Nitrogen has no positive electron affinity: its atomic anion is unbound.

The measured electron affinity of oxygen is 1.46 eV.

In the gas phase, fluorine has an electron affinity of 3.40 eV as a free atom.

What is the electron affinity of neon? It is zero or negative, since the atom doesn't bind an extra electron.

In the gas phase, sodium has an electron affinity of 0.55 eV as a free atom.

The electron affinity of magnesium is not positive, as its atom forms no stable anion.